Co2AuSi4 (R-3m); r2SCAN; (ρλ)_max (worst transport axis) 49.5 ×10⁻¹⁶ Ω m²
TiN (100) (Fm-3m) with a LiPb (11-20) (R-3m) overlayer; r2SCAN+rVV10; separation work 0.924 J/m^2; shortest distance across the interface 2.13 Å; contact potential difference (CPD) 1.05 eV
RhZn (C2/m); r2SCAN; principal EFG component Vzz at the Rh site -2.89 ×10²¹ V/m²; EFG asymmetry parameter η at the Rh site 0.03; principal EFG component Vzz at the Zn site -4.31 ×10²¹ V/m²; EFG asymmetry parameter η at the Zn site 0.16; size of the Zn NMR quadrupolar coupling CQ 12.7 MHz; highest pure quadrupole resonance frequency of zinc 3.80 MHz
La2Au3Si (Fmmm); r2SCAN; reflectivity for light of wavelength 450 nm 41 %; reflectivity for light of wavelength 550 nm 52 %; reflectivity for light of wavelength 633 nm 56 %; reflectivity for light of wavelength 650 nm 56 %
Tl3SbS4 (P-1); HSE06; ion-clamped dielectric constant 7.11; refractive index 2.67; birefringence 0.069; normal-incidence reflectivity from ε∞ 0.207; clamped-ion polarisability 35.3 Å³ per formula unit
La5Sn3Br (P6_3/mcm); r2SCAN; interband contribution to ε2 at 3 eV 10; interband contribution to ε2 at 5 eV 8.4
Cs2KV3F12 (P-1); r2SCAN+U; convex hull distance ΔE_hull 0.0 meV atom⁻¹; density ρ 3.76 g cm⁻³
Ag2HgGeSSe3 (Cm), (010) surface, 8.3 Å film; MS-B86bl; VBM depth below vacuum 5.86 eV
Li3RhH4 (Cmcm), electron transport; r2SCAN + spin-orbit coupling (remark: The undoped crystal's own electrons and holes change the coefficient by 10 μV/K or more up to 10¹⁹ per cm³ at 600 K and up to 10¹⁹ at 900 K, and the second set's often at heavier doping and lower temperature too. Those values hang on the gap, and on giving electrons and holes the same relaxation time. r2SCAN usually makes a gap too narrow. HSE06 gives these bands a gap of 1.00 eV); (PF/τ)_max (300 K, abs(S) ≥ 100 μV/K) 13 ×10¹⁰ W/(m K² s)
scandium(III) selenide (C2/c), Pb dopant on a Sc site (site 1 of 2), substituted fraction x = 1/12; SevenNet-l3i5 (machine-learned potential); ΔE_sub 3.72 eV
Na3AlRu2Si2O12 (I4_1/acd); r2SCAN; density ρ 4.17 g cm⁻³; energy relative to competing phases 61 meV atom⁻¹; cohesive energy 5.29 eV/atom
Co2Al2SiGe (P4mm), (1+1) SL; PBEsol; V/N 13.4 Å³/atom
Ag3AuTe2 (Ibam); r2SCAN+rVV10; electronic density of states at the Fermi level N(EF) 0.098 per eV per atom
Cu2Cd0.333Zn0.667GeSe4 (I-42m), random alloy; HSE06; Eg to the CB edge at the BZ-boundary k-point (0.5, 0.5, 0) 1.12 eV
KNaPb2Br6 (R3); r2SCAN; wavenumber of the lowest-lying optical phonon at the Brillouin zone centre (negative if imaginary) 38.68 1/cm; orientationally averaged electronic relative permittivity εr,∞ 3.806; zero-frequency electronic refractive index (directional average) 1.951; birefringence Δn (ne − no) 0.015
LaTh4Se5 (C2/m); r2SCAN+rVV10; electronic density of states at the Fermi level N(EF) 0.65 per eV per atom
chalcopyrite zinc germanium arsenide, structure relaxed at the r²SCAN level; HSE06 with spin-orbit coupling; calculated electronic band gap 0.95 eV; vs observed: band gap = 1.15 eV
Sc4Zn2GaAl (R-3m); r2SCAN; 3d-projected local density of states at the Fermi level per eV per scandium atom 1.03; 3d-projected local density of states at the Fermi level per eV per zinc atom 0.017; 4s-projected local density of states at the Fermi level per eV per gallium atom 0.011; 4p-projected local density of states at the Fermi level per eV per gallium atom 0.066; 3p-projected local density of states at the Fermi level per eV per aluminum atom 0.065
a-In2O3-SnO2-Al2O3 (molar ratio 60.2:30.5:9.3); r2SCAN+rVV10 (remark: a learned potential made the glass); harmonic lattice specific heat CV at 100 K 0.166 kJ/(kg K); harmonic lattice specific heat CV at 150 K 0.244 kJ/(kg K); harmonic lattice specific heat CV at 200 K 0.304 kJ/(kg K); harmonic lattice specific heat CV at 250 K 0.348 kJ/(kg K); harmonic lattice specific heat CV at 300 K 0.380 kJ/(kg K); harmonic lattice specific heat CV at 400 K 0.421 kJ/(kg K)
BaCaGa4O8 (Imm2), Co on Ga's site; r2SCAN with HSE06 band edges (remark: further charges may be stable); zero-phonon line (ZPL) for electron capture at q = +1 3.04 eV; reorganization energy for electron capture by the q = +1 defect 0.93 eV; mean energy of the phonons coupled to electron capture by a center of charge +1 74 meV; lower bound on the HR factor for electron capture at charge +1 12.6; peak emission energy Eem for electron capture at charge +1 (if radiative) 2.11 eV
Mg4RhPt3 (P4/mmm); r2SCAN; ħω_p (intraband, unscreened) 5.14 eV; smallest eigenvalue of the unscreened plasma frequency tensor 4.82 eV; energy of the lowest-lying plasmon 15.64 eV; Q_LSP (−ε′/ε″) at 633 nm 0.93; solar absorptance of an opaque sample 28 %; fraction of daylight transmitted by a 10-nm-thick film 30 %
TlGaCr2O8 (P-3m1); r2SCAN; in-plane electron effective mass m*ab 5.0 mₑ; me* along c 5.3 mₑ
Y3PtAl3 (C2/m); r2SCAN; V/N 23.1 Å³/atom
Co8RhSe8 (Fm-3m); r2SCAN; electronic density of states at the Fermi level N(EF) 0.45 per eV per atom
Rh4CuAl5 (P4/mmm); PBEsol; wavenumber of the lowest-lying optical phonon at the Brillouin zone centre (negative if imaginary) 78.88 1/cm; ab-plane electron-phonon resistivity at 300 K 5.846 μΩ-cm; 300 K lattice-scattering resistivity along c 6.129 μΩ-cm; electron-phonon coupling constant λ 0.130; electron mean free path at 300 K 41.38 nm
SrRu2Ga3 (Cmcm); r2SCAN; interband contribution to ε2 at 0.5 eV 71; interband contribution to ε2 at 0.75 eV 50; interband contribution to ε2 at 1 eV 34; interband contribution to ε2 at 1.25 eV 25; interband contribution to ε2 at 1.5 eV 19; interband contribution to ε2 at 2 eV 10
BaMn2P2 (I4/mmm); HSE06; V/N 22.2 Å³/atom; vs observed: volume = 21.29 Å³/atom (diffraction)
Y4IrTeSe2 (P2/m); r2SCAN+rVV10; elastic tensor component C44 50.7 GPa; elastic tensor component C55 40.9 GPa; elastic tensor component C66 41.8 GPa; elastic tensor component C15 -7.4 GPa; elastic tensor component C25 16.5 GPa; elastic tensor component C35 6.2 GPa
Ca4YSb3 (P-31m), (10-10) surface plane; r2SCAN; surface formation energy 0.69 J/m^2
ZrTi2Pd4Sb4 (I-42m); r2SCAN; energy separation between the two highest valence bands 0.00 eV
MnxFe1−xSiO3 (x = 0.25) (P2_1/c), random substitutional alloy; r2SCAN+U; V/N 11.2 Å³/atom
MnPt2 (I4_1/amd), (114) surface plane; r2SCAN; surface formation energy 1.93 J/m^2